PBEsol predicts that CuMoCo (space group P4/nmm, no. 129) has a density of electronic states g(E) within roughly 0.2 eV on either side of the Fermi level of 0.777 states/eV per atom, an elastic modulus C11 of 258.8 GPa, an elastic modulus C12 of 263.0 GPa, an elastic modulus C13 of 163.7 GPa, an elastic modulus C33 of 329.0 GPa and an elastic modulus C44 of 86.55 GPa. r2SCAN gives Th₂CrN₃ (space group Immm, no. 71) a bulk modulus B of 198 GPa. r2SCAN predicts that Rh₄Mg₃Si (space group R3̄m, no. 166) has an elastic stiffness constant C11 of 268 GPa, an elastic stiffness constant C12 of 104 GPa, an elastic stiffness constant C13 of 95.6 GPa, an elastic stiffness constant C33 of 294 GPa, an elastic stiffness constant C44 of 84.4 GPa and an elastic stiffness constant C14 of 3.1 GPa. r2SCAN+rVV10 gives La₄As₃ (space group I4̄3d, no. 220) a shear modulus of 34 GPa and a tensile modulus of 87 GPa. r2SCAN predicts that Au₂Cu₄Y₃ (space group C2/m, no. 12) has an Y 4d electron count per atom (filled states) of 2.2, a band center ε_4d − E_F of occupied Y states of -2.54 eV, a Cu 3d electron count per atom (filled states) of 9.7, a band center ε_3d − E_F of occupied Cu states of -3.03 eV, an Au 5d electron count per atom (filled states) of 9.6 and a band center ε_5d − E_F of occupied Au states of -5.30 eV. r2SCAN+rVV10 gives Zn₂TeSe (space group R3m, no. 160) a one-dimensional rms displacement of Zn atoms at 0 K of 0.049 Å, a one-dimensional rms displacement of Te atoms at 0 K of 0.039 Å and a one-dimensional rms displacement of Se atoms at 0 K of 0.043 Å. the study of doping limits (r2SCAN, against HSE06's band edges) gives SrBa₃O₄ (space group Pm3̄m, no. 221) an n-type doping limit below the conduction band minimum of 0.33 eV and a VBM-referenced Fermi energy at the hole-doping limit of 0.34 eV. r2SCAN+rVV10 predicts that Bi₂PtKCs (space group Pmma, no. 51) has a Cs 5p electron count per atom (filled states) of 6.0, a centre of gravity of the occupied Cs 5p states with respect to the top of the valence band of -9.92 eV, a K 3p electron count per atom (filled states) of 6.0, a centre of gravity of the occupied K 3p states with respect to the top of the valence band of -14.86 eV, a Pt 5d electron count per atom (filled states) of 9.2 and a centre of gravity of the occupied Pt 5d states with respect to the top of the valence band of -2.35 eV. r2SCAN predicts that La2Rh2Sn3 (space group C2/m) has a formation energy of -0.8 eV per atom. r2SCAN+rVV10 predicts that a WTe₂/MoTeS van der Waals heterostructure (remark: unreliable, as it has next to no gap) has an interlayer binding energy of 18.13 meV Å⁻², an interlayer distance of 3.558 Å and an interface dipole barrier of -0.229 eV. PBEsol gives Zr (space group Fm-3m) a density of electronic states g(E) within roughly 0.2 eV on either side of the Fermi level of 1.424 states/eV per atom, an average band velocity magnitude at E_F of 5.105 10⁵ m/s, a VRH shear modulus G of 31.51 GPa, an E_VRH of 85.20 GPa, a polycrystalline Poisson's ratio ν (Hill average) of 0.352 and a polycrystalline longitudinal elastic wave velocity v_l of 4.501 km/s. Experimentally, Zr (P63/mmc) has a shear modulus of 34 GPa (polycrystal), a Poisson's ratio of 0.34 (polycrystal, 295 K) and a longitudinal speed of sound of 4.65 km/s (polycrystal, 293 K). Experimentally, Zr (hcp, P63/mmc) has a Young's modulus of 96 GPa. r2SCAN+U gives YBiNi2O6 (space group R3) an average phonon frequency of the Y atoms of 179 cm⁻¹, an average phonon frequency of the Bi atoms of 156 cm⁻¹, an average phonon frequency of the Ni atoms of 220 cm⁻¹ and an average phonon frequency of the O atoms of 417 cm⁻¹. r2SCAN+SOC gives BaSb₂ (space group P2₁/m, no. 11) (remark: The undoped crystal's own electrons and holes change the coefficient by 10 μV/K or more up to 10²⁰ per cm³ at 300 K, up to 10²⁰ at 600 K and up to 10²⁰ at 900 K, and the second set's often at heavier doping and lower temperature too. Those values, of which some even have their sign reversed, hang on the overlap, and on giving electrons and holes the same relaxation time. r2SCAN can close a real gap) an undoped conductivity σ divided by scattering time τ at 300 K of 11 ×10¹⁸ per Ω m s, an undoped conductivity σ divided by scattering time τ at 600 K of 15 ×10¹⁸ per Ω m s and an undoped conductivity σ divided by scattering time τ at 900 K of 21 ×10¹⁸ per Ω m s. r2SCAN predicts that a RuAg₂F₈(100) slab (space group C2/m, no. 12) (terminated by F over Ag) has a sphere-integrated magnetic moment of the topmost ruthenium atoms of 1.55 Bohr magnetons. r2SCAN+rVV10 with HSE06 band edges gives a R3m GeTe(112̄0)/C2/c Li₃TaO₄(001) heterostructure a valence band discontinuity ΔE_v (positive if higher in GeTe) of 4.01 eV and a conduction band discontinuity ΔE_c (positive if higher in GeTe) of -1.44 eV. r2SCAN+U+rVV10 predicts that Mn₂AgNaBr₆ (space group R3, no. 146) has an effective mass of electrons of 0.30 m₀. r2SCAN predicts that Al₄Y₄O₁₁ (space group P1, no. 1) has a formation energy of -3.5 eV per atom. r2SCAN gives Mg₂CaP₂ (space group P3̄m1, no. 164) an electron polaron coupling constant α of 0.947, a polaronic binding energy of a conduction electron of 41 meV, an effective mass of the electron polaron of 0.54 m₀, a Fröhlich coupling constant α for holes of 0.882, a polaron binding energy for holes of 38 meV and a m_pol (holes) of 0.52 m₀. r2SCAN predicts that PtZrLa (space group P4/nmm, no. 129) has a shear modulus of 25.4 GPa, a tensile modulus of 69.8 GPa, a Poisson's ratio ν of 0.37, a ρ of 9.07 g/cm^3, a bulk modulus B of 91.2 GPa and an elastic anisotropy index Aᵁ of 0.96. r2SCAN+rVV10 predicts that Cmcm TiSi₂(001) on top of P3̄m1 SrZn₂As₂(101̄1) has a shortest film–substrate distance of 2.43 Å and a potential step due to the interface dipole of 0.798 eV. r2SCAN predicts that SnSi₂ (space group I4₁/amd, no. 141) (+1.6% (110) biaxial strain, out-of-plane dimension fixed) has a calculated minimum direct band gap of 0.218 eV. r2SCAN+rVV10 predicts that InBi5 (space group Cmmm) has a ρ × λ (worst axis) of 14.5 ×10⁻¹⁶ Ω m². HSE06 gives Zn₅RuSc (space group P4/mmm, no. 123) an average volume per atom of 17 A^3/atom. HSE06 gives Cs₂TeCl₄I₂ (space group I4/mmm, no. 139) (at 4.5 GPa) a calculated minimum direct band gap of 2.240 eV.